First-principles data

ZrNbInC (P-3m1) by r2SCAN+SOC → V/N 17 Å3/atom
Ge5SSe2Te2 (R-3m) by DFT (r2SCAN) → V/N 23 Å3/atom
MgCdSn2O4 (Cmmm) by DFT-PBEsol → V/N 14 Å3/atom
C12H12Fe2O8S2 (P-1) by r2SCAN+rVV10 → V/N 11 Å3/atom
BaGeMoO5 (C2/c) by r2SCAN+U → V/N 14 Å3/atom
IrAsO4 (C2/c) by MACE-MPA-0 (machine-learned potential) → V/N 12 Å3/atom
Ni4SnSiO8 (F-43m) by DFT (r2SCAN) → V/N 10 Å3/atom
In5NP4 (R3m) by HISS → V/N 23 Å3/atom
Ba3LaSi4 (Pmm2) by DFT (r2SCAN) → V/N 30 Å3/atom
BaCuGe3 (Fmm2) by DFT-PBEsol → V/N 20 Å3/atom
rock-salt aluminum nitride, -2.4% biaxial strain in the (001) plane by PET-OMat-S (machine-learned potential) → V/N 8 Å3/atom; vs experimental value: unstrained AlN (P63mc): volume 10.43 Å³/atom (diffraction)
CuBe2CoO4 (R-3m) by r2SCAN+U → V/N 8 Å3/atom